At the PBEsol level, Fe1 Sb1 Zn1 [P4/nmm] shows a K_0 of 119 GPa.
At the r2SCAN+rVV10 level, Mo1 Nb1 S8 W2 [Pmm2] shows a K_0 of 60 GPa.
According to r2SCAN, Ti4MnFe3 [P4/mmm] has a K_0 of 167 GPa.
According to WC, Cs2AgAuSe2 [P-6m2] has a K_0 of 34 GPa.
At the r2SCAN level, β-PtI2 [P2_1/c] shows a K_0 of 11 GPa.
At the PBEsol level, Mg1 Sc1 Zn4 [Pmmm] shows a K_0 of 75 GPa.
In the lab, Cu2 O4 Se1 (cubic, P213) shows a bulk modulus of 74.8 GPa (quoted from earlier high-pressure experiment). According to r2SCAN, Cu2 O4 Se1 [P2_1/c] has a K_0 of 60 GPa.
At the r2SCAN+U level, Ag2FeO4 [Fddd] shows a K_0 of 88 GPa.
At the r2SCAN level, Pd1 Yb1 Zn1 [Pnma] shows a K_0 of 84 GPa.
At the r2SCAN+rVV10 level, Au1 Ba1 C6 [Pmm2] shows a K_0 of 104 GPa.
At the PBEsol level, Bi1 Fr1 Na2 [Pmmn] shows a K_0 of 12 GPa.
At the r2SCAN level, Ir4 Si1 Zn3 [I4/mmm] shows a K_0 of 250 GPa.
At the r2SCAN level, ScMgTi [P4/nmm] shows a K_0 of 57 GPa.
According to PET-MAD-S 1.6 (machine-learned potential), B4 Ta1 W2 [Immm] has a K_0 of 277 GPa.
At the r2SCAN level, Cu3Se2S [Cmcm] shows a K_0 of 77 GPa.
According to r2SCAN, C1 Co3 Sc1 [Pm-3m] has a K_0 of 174 GPa.
At the r2SCAN level, Ir2 Sb4 Sn1 Te1 [Pnnm] shows a K_0 of 103 GPa.
According to r2SCAN, Mo1 Nb8 [I4/mmm] has a K_0 of 182 GPa.
At the PBEsol level, Al1 Ga1 In2 Se4 [C2] shows a K_0 of 9 GPa.
At the r2SCAN+rVV10 level, La1 Pd1 Sb1 [P6_3mc] shows a K_0 of 86 GPa.
According to PBEsol, Al2 Ca1 Ru1 [P4/mmm] has a K_0 of 92 GPa.
At the r2SCAN+U level, Co3 Cr4 O24 P6 [P-1] shows a K_0 of 145 GPa.
At the r2SCAN level, In3 La2 Sn3 [Pmmm] shows a K_0 of 57 GPa.
At the r2SCAN+rVV10 level, Ag2InGeSe4 [Pmn21] shows a K_0 of 48 GPa.